Computed values

At the HSE06 level, a random alloy of Ga0.933Ru0.067As (space group F-43m) shows a calculated band gap of 0.85 eV.
At the HSE06 level, K2LuCO7P (space group No. 11) shows a calculated band gap of 6.23 eV.
At the HSE06 level, Zn4Hg3CdSe8 (space group No. 156) shows a calculated band gap of 0.70 eV.
At the r2SCAN level, ScPd2Zn3 (space group P6/mmm) shows a calculated band gap of 0.00 eV.
According to r2SCAN, Ga2Au4Zr3 (space group No. 12) has a calculated band gap of 0.00 eV.
According to mBEEF, Ir4YSr (space group No. 216) (on the lattice of CaYIr4) has a calculated band gap of 0.00 eV.
According to HSE06, Nb2O13Se4 (space group No. 7) has a calculated band gap of 3.69 eV.
At the HSE06 level, PtRu6Rh (space group No. 187) (on the lattice of RhCo6Pt) shows a calculated band gap of 0.00 eV.
According to MS2, Zn2CaP2 (space group No. 164) has a calculated band gap of 1.07 eV.
According to G0W0 with spin-orbit coupling, ScInTe3 (space group Cmc21) has a calculated band gap of 1.35 eV.
According to CAM-B3LYP, Ho2CN2O2 (space group No. 164) (at 20 GPa) has a calculated band gap of 8.14 eV.
At the HSE06 level, Hg2CdTe2S (space group Cmc21) shows a calculated band gap of 0.66 eV.
At the HSE06 level, AlCr3Hf2 (space group No. 166) shows a calculated band gap of 0.00 eV.
According to MN12-SX, alpha-carbon tetrafluoride (space group No. 15) (at 6 GPa) has a calculated band gap of 12.98 eV.
According to evGW0@r²SCAN, CsAuC2 (space group P42/mmc) has a calculated band gap of 3.60 eV.
At the MS1 level, molybdenum mononitride (space group No. 62) shows a calculated band gap of 0.00 eV. As measured, MoN (P63mc) has a band gap of 0 eV (a metal, no gap).
According to HSE06, OsSr3K3O8 (space group No. 166) has a calculated band gap of 1.21 eV.
At the r2SCAN level, BeNi7 (space group No. 225) shows a calculated band gap of 0.00 eV.
At the DD-RSH-CAM level, strontium aluminate (space group No. 5) shows a calculated band gap of 8.29 eV. Experiment gives SrAl2O4 (P21) an optical gap of 6.5 eV (onset of fundamental absorption in VUV spectra).
At the r²SCAN+rVV10 level, C9H10HoNO9 (space group No. 2) (remark: 4f levels left out) shows a calculated band gap of 2.94 eV.
According to AM05, CdAg2GeS4 (space group No. 121) has a calculated band gap of 0.49 eV. As measured, CdAg2GeS4 (orthorhombic, Pna2_1, Pna21) has a band gap of 2.32 eV.
According to r2SCAN, AlBeYO4 (space group No. 62) has a calculated band gap of 5.56 eV.
At the HSE06 level, TiAlLaBaO6 (space group No. 131) shows a calculated band gap of 4.40 eV.
According to HSE06, AlNi2 (space group No. 36) (at 10 GPa) has a calculated band gap of 0.00 eV.
According to HSE06, magnesium orthotitanate (space group No. 164) (+3% shear strain between [1-100] and [0001]) has a calculated band gap of 6.05 eV.
According to r²SCAN+U+rVV10, Cs4CoCl6 (space group Cc) has a calculated band gap of 3.58 eV.
According to rSCAN, barium aluminum tantalate (space group No. 225) has a calculated band gap of 4.09 eV.
According to HSE06, VAuTlCl6 (space group No. 1) has a calculated band gap of 1.68 eV.
At the MN12-SX level, CdI2-type hafnium diselenide (+1.5% uniaxial strain along [0001]) shows a calculated band gap of 1.32 eV. Experiment gives unstrained HfSe2 (P-3m1) a band gap of 1.13 eV.
According to r2SCAN, SnAgSr (space group No. 62) has a calculated band gap of 0.00 eV.
According to r²SCAN+rVV10, C18H12Br2O2 (space group No. 4) has a calculated band gap of 2.02 eV.
At the HSE06 level, SrLaGaO4 (space group I4mm) shows a calculated band gap of 4.78 eV.